Calculated properties

According to r²SCAN+rVV10, C14H13NO5 in P-1 has a calculated least direct gap of 3.26 eV.

At the r²SCAN level, SrCa3Sn2 intermetallic in Pmc21 shows a calculated least direct gap of 0.51 eV and a calculated band gap with spin-orbit coupling of 0.48 eV.

At the GW (G0W0@r²SCAN) level, 3R-molybdenum ditelluride shows a calculated least direct gap of 1.35 eV, a quasiparticle weight at valence top of 0.73, a quasiparticle weight at conduction bottom of 0.74, a calculated band gap with spin-orbit coupling of 1.08 eV and a calculated least direct gap with spin-orbit coupling of 1.22 eV. Experiment gives MoTe2 (2H, P63/mmc) a band gap of 0.88 eV (300 K, infrared measurement at ambient conditions). Experiment gives MoTe2 (P63/mmc) a smallest direct gap of 1.06 eV (roughly, as the A exciton's energy, at an unstated temperature, by spectroscopic ellipsometry, on exfoliated multilayer flakes).

At the HSE06 level, CH4N8O4 in Pc shows a calculated least direct gap of 4.13 eV and a calculated band gap with spin-orbit coupling of 4.11 eV.

According to r²SCAN+U, Na2FeAsO7C in P21/m has a calculated least direct gap of 2.48 eV.

According to HSE06, Sr2TeF2 in P-3m1 has a calculated least direct gap of 2.60 eV.

According to HSE06, sodium metaborate in R-3c has a calculated least direct gap of 5.91 eV.

According to HSE06, the silver cadmium gallium telluride AgCdGa6Te10 in C2 has a calculated least direct gap of 1.80 eV.

At the r²SCAN+rVV10 level, the sodium barium bismuth hydride Na2BaBiH in P4/mmm shows a calculated least direct gap of 1.00 eV and a calculated band gap with spin-orbit coupling of 0.00 eV.

At the r²SCAN+U level, CaNpZrO6 in P-31c shows a calculated least direct gap of 2.76 eV and a calculated band gap with spin-orbit coupling of 2.48 eV.

According to HSE06, Tl3ICl2 in Immm has a calculated least direct gap of 2.57 eV, a calculated band gap with spin-orbit coupling of 2.30 eV and a calculated least direct gap with spin-orbit coupling of 2.31 eV.

At the HSE06 level, FrRbHgF4 in I4mm shows a calculated least direct gap of 5.11 eV, a calculated band gap with spin-orbit coupling of 3.56 eV and a calculated least direct gap with spin-orbit coupling of 4.92 eV.

According to HSE06, aluminum antimonide has a calculated least direct gap of 2.32 eV. In experiments on AlSb (F-43m), the smallest direct gap is 2.3 eV.

According to HSE06, C24H28Nd2O26 in P-1 (remark: 4f levels left out) has a calculated least direct gap of 2.91 eV.

At the HSE06 level, the barium europium protactinium oxide Ba2EuPaO6 in P21/c shows a calculated least direct gap of 3.45 eV.

At the HSEsol level, the strontium hafnium fluoride SrHfF6 in Fm-3m shows a calculated least direct gap of 9.42 eV, a density of 3.73 g/cm³ and an energy above competing phases of 23 meV/atom.